First-principles data

| Compound | Space group | Case | lab value | Theory | Remark | Result |
|---|---|---|---|---|---|---|
| a-Ge$_{38}$Sb$_{23}$Se$_{39}$ | - | - | - | r2SCAN+rVV10 | a learned potential made the glass; its conductivities tend to be high | 300 K min. thermal conductivity (Cahill-Pohl) 0.34 W/m-K; high-temperature limit of the Cahill-Pohl minimum thermal conductivity 0.35 W/m-K; longitudinal sound velocity v$_{l}$ 2.77 km/s; shear wave speed 1.53 km/s |
| CuScHfS$_{4}$ | Imma, orthorhombic | Cu-site vacancy (V$_{\mathrm{Cu}}$), under the most favorable growth conditions for the defect | - | r2SCAN with HSE06 band edges | - | defect formation energy at mid-gap 0.29 eV |
| C$_{7}$H$_{5}$NOS | P$\bar{1}$, triclinic | - | - | r2SCAN+rVV10 | - | 2p-projected electron count per C site in the occupied bands 2.7; centre of gravity of the occupied C 2p states with respect to the top of the valence band -5.27 eV; 1s-projected electron count per H site in the occupied bands 0.7; centre of gravity of the occupied H 1s states with respect to the top of the valence band -6.54 eV; 2p-projected electron count per O site in the occupied bands 4.7; centre of gravity of the occupied O 2p states with respect to the top of the valence band -3.59 eV |
| C$_{8}$H$_{16}$Cl$_{2}$N$_{2}$OPtS | P$\bar{1}$, triclinic | - | - | r2SCAN+rVV10 | - | average atomic basin volume of nitrogen from Bader analysis 13.9 Å³; average atomic basin volume of hydrogen from Bader analysis 6.2 Å³; average atomic basin volume of platinum from Bader analysis 22.2 Å³; average atomic basin volume of carbon from Bader analysis 8.7 Å³; average atomic basin volume of oxygen from Bader analysis 16.7 Å³; average atomic basin volume of sulfur from Bader analysis 10.0 Å³ |
| Cu2MnGeS4 | I-42m | - | - | r2SCAN shifted to the HSE06 gap | - | long-wavelength refractive index 2.67; electronic part of the relative permittivity (ε$_{el}$) 7.12; RI at 589 nm 3.05; zero-frequency electronic birefringence Δn(0) 0.080; birefringence at a wavelength of 589 nm 0.133; lowest photon energy with direct absorption coefficient α$_{dir}$ ≥ 1 μm⁻¹ 1.95 eV |
| Ba$_{2}$IrPtN | P4/mmm, tetragonal | - | - | r2SCAN+rVV10 | - | reflectance at a wavelength of 450 nm 44 %; reflectance at a wavelength of 550 nm 45 %; reflectance at a wavelength of 633 nm 46 %; reflectance at a wavelength of 650 nm 46 % |
| LaYNi2Ge2 | P-3m1 | - | - | DFT (r2SCAN) | - | C11 166 GPa; C12 88.9 GPa; C13 76.3 GPa; C33 102 GPa; C44 42.6 GPa; C14 6.4 GPa |
| Y$_{2}$Cu$_{2}$O$_{5}$ | C2/m, monoclinic | - | - | r2SCAN+U | - | net magnetic moment μ 0.00 μ_B/atom |
| La$_{4}$Rh | I4$_{1}$/amd, tetragonal | - | - | DFT (r2SCAN) | - | C11 59.8 GPa; C12 24.6 GPa; C13 21.3 GPa; C33 52.2 GPa; C44 15.4 GPa; C66 14.6 GPa |
| Cu$_{2}$HgSiSe$_{4}$ | Pmn2$_{1}$, orthorhombic | - | - | DFT (r2SCAN) | - | electron effective mass 0.09 m₀ |
| Zr2Zn2InGa | P-6m2 | - | - | DFT (r2SCAN) | - | cell volume per atom 18.3 A^3/atom |
| YRh$_{3}$Si$_{2}$ | P6/mmm, hexagonal | valence-band holes | - | r2SCAN with spin–orbit coupling | The undoped crystal's own electrons and holes change the coefficient by 10 μV/K or more up to 10²¹ per cm³ at 300 K, up to 10²¹ at 600 K and up to 10²¹ at 900 K, and the second set's often at heavier doping and lower temperature too. Those values, of which some even have their sign reversed, hang on the overlap, and on giving electrons and holes the same relaxation time. HSE06 gives these bands no gap | thermopower at 900 K for a doping level of 1e+18 cm⁻³ -7 μV K⁻¹; thermopower at 900 K for a doping level of 1e+19 cm⁻³ -7 μV K⁻¹; thermopower at 900 K for a doping level of 1e+20 cm⁻³ -7 μV K⁻¹; thermopower at 900 K for a doping level of 1e+21 cm⁻³ -4 μV K⁻¹ |
| ordered K$_{2}$Sn$_{0.5}$Ge$_{0.5}$Se$_{3}$ | P1, triclinic | - | - | r2SCAN+rVV10 | - | principal EFG component V$_{zz}$ at the Sn site -11.7 ×10²¹ V/m²; Sn quadrupolar asymmetry parameter η$_{Q}$ 0.99; principal EFG component V$_{zz}$ at the Ge site -7.66 ×10²¹ V/m²; Ge quadrupolar asymmetry parameter η$_{Q}$ 0.96; Ge quadrupolar coupling constant C$_{Q}$ (absolute value) 36.3 MHz; position of the highest-frequency peak in the germanium NQR spectrum 5.58 MHz |
| C$_{18}$H$_{32}$CdN$_{6}$O$_{8}$ | C2, monoclinic | Cl substitutional on O (Cl$_{\mathrm{O}}$), Wyckoff site 4c, atomic coordinates 0.07, 0.29, 0.31 | - | r2SCAN+rVV10 with HSE06 band edges | - | number of unpaired electrons (q = +1) 0.00; number of unpaired electrons (q = 0) 1; number of unpaired electrons (q = -1) 0.00 |
| Pnma Bi2S3(100) on P42/mnm SnO2(100) | - | - | - | r2SCAN+rVV10 with HSE06 band edges | - | valence-band offset (Bi$_{2}$S$_{3}$ minus SnO$_{2}$) 1.90 eV; conduction-band offset (Bi$_{2}$S$_{3}$ minus SnO$_{2}$) 0.670 eV |
| KSc$_{3}$Cr$_{2}$O$_{8}$(OH)$_{6}$ | R$\bar{3}$m, rhombohedral | - | - | DFT (r2SCAN) | - | energy above the ground-state hull 0.0 meV atom⁻¹; E$_{coh}$ per atom 5.04 eV/atom; volumetric mass density 2.78 g/cm³ |
| ordered BaSe$_{0.25}$S$_{0.75}$ | Cmmm, orthorhombic | at T = 300 K | - | r2SCAN+rVV10 | - | a-axis lattice thermal conductivity 5.2 W/m-K; κ$_{lat}$ (b axis) 4.8 W/m-K; lattice thermal conductivity along the c axis 5.8 W/m-K |
| BiMnS$_{2}$Br | C2/m, monoclinic | - | - | DFT (r2SCAN) | - | energy above the ground-state hull 0.0 meV atom⁻¹; E$_{coh}$ per atom 3.38 eV/atom; volumetric mass density 5.71 g/cm³; spin-orbit-corrected formation energy per atom -0.773 eV/atom |
| (100)-oriented cubic dizirconium carbide surface | - | Zr$_{2}$C-terminated, with Zr$_{2}$C beneath | - | DFT (r2SCAN) | - | work function Φ 3.52 eV |
| indium gallium zinc oxide (InGaZnO$_{4}$) | P2/m, monoclinic | vacancy-Mg pair (V$_{\mathrm{O}}$–Mg$_{\mathrm{Zn}}$), modeled as an ordered alloy | - | hybrid DFT (HSE06) | - | metastable ε(+2/+1) − E$_{v}$ 2.59 eV; metastable E$_{c}$ − ε(+2/+1) 0.39 eV; metastable ε(+1/0) − E$_{v}$ 2.50 eV; metastable E$_{c}$ − ε(+1/0) 0.48 eV |
| BaAcMnS$_{4}$ | Cmcm, orthorhombic | - | - | DFT (r2SCAN) | - | magnitude of the Mn spin magnetic moment with spin-orbit coupling 3.65 μ_B; total spin magnetic moment with spin-orbit coupling 4.00 μB per formula unit |
| BiSnBS$_{4}$ | P2$_{1}$, monoclinic | B-site vacancy (V$_{\mathrm{B}}$), under the most favorable growth conditions for the defect | - | r2SCAN+rVV10 with HSE06 band edges | - | defect formation energy at mid-gap 1.41 eV |
| Na3TiF6 | P21/c | - | - | r2SCAN+U | - | calculated energy band gap 2.05 eV |
| CdCrF$_{6}$ | R$\bar{3}$, rhombohedral | - | - | r2SCAN+U | - | principal EFG component V$_{zz}$ at the Cd site -0.86 ×10²¹ V/m²; Cd quadrupolar asymmetry parameter η$_{Q}$ 0.00; principal EFG component V$_{zz}$ at the Cr site 10.6 ×10²¹ V/m²; Cr quadrupolar asymmetry parameter η$_{Q}$ 0.00; Cr quadrupolar coupling constant C$_{Q}$ (absolute value) 38.5 MHz; position of the highest-frequency peak in the chromium NQR spectrum 19.3 MHz |
| CrSbO$_{2}$F$_{6}$ | P$\bar{1}$, triclinic | - | - | r2SCAN+U+rVV10 | - | critical temperature for antiferromagnetic order 4.2 K; magnetic ordering temperature in the mean-field approximation 42 K; T$_{CW}$ -37 K; energy width of the spin-wave spectrum 13 meV; speed of the fastest magnons 4.7 km/s; minimum magnon velocity v$_{min}$ 0.92 km/s |
| ordered Sn$_{0.125}$Ge$_{0.875}$ | P$\bar{4}$m2, tetragonal | - | Sn0.125Ge0.875 (alloy, Fd-3m): band gap = 0.46 eV (film, 295 K, photoluminescence peak) | DFT (LDA) | - | calculated energy band gap 0.00 eV |
| ordered HfNi$_{2}$Ga$_{0.5}$Al$_{0.5}$ | P$\bar{3}$m1, trigonal | - | - | DFT (r2SCAN) | metallic, and in good metals electrons carry most of the heat | bulk-to-shear modulus ratio 2.24; v$_{l}$ 5.21 km/s; transverse wave speed c$_{T}$ 2.75 km/s; average sound speed v$_{avg}$ 3.08 km/s; Debye temperature 379 K; minimum phonon thermal conductivity 1.0 W/m-K |
| Ti$_{20}$Se$_{19}$ | P1, triclinic | - | - | hybrid DFT (HSE06) | - | largest absolute integrated magnetization in any Ti atomic sphere 1.08 μ_B |
| K2AgSb | Cmcm | - | K2AgSb (C2221): volume = 33.97 Å³/atom (diffraction) | DFT (r2SCAN) | - | cell volume per atom 34.2 A^3/atom |
| BaZn2O3 | Cmc21 | - | - | DD-r2SCANH with spin-orbit coupling | - | calculated energy band gap 4.60 eV |
| ordered In$_{0.75}$Ga$_{0.25}$P$_{0.5}$Sb$_{0.5}$ | Pmm2, orthorhombic | - | - | DFT (r2SCAN) | - | lowest optical phonon frequency at Γ (imaginary shown as negative) 36.03 1/cm |
| SrAg$_{2}$SnSe$_{2}$S$_{2}$ | C2, monoclinic | - | - | hybrid DFT (HSE06) | - | calculated minimum direct band gap 1.45 eV; calculated E$_{g}$ (with SOC) 0.86 eV; calculated smallest direct gap including spin–orbit coupling (SOC) 1.44 eV |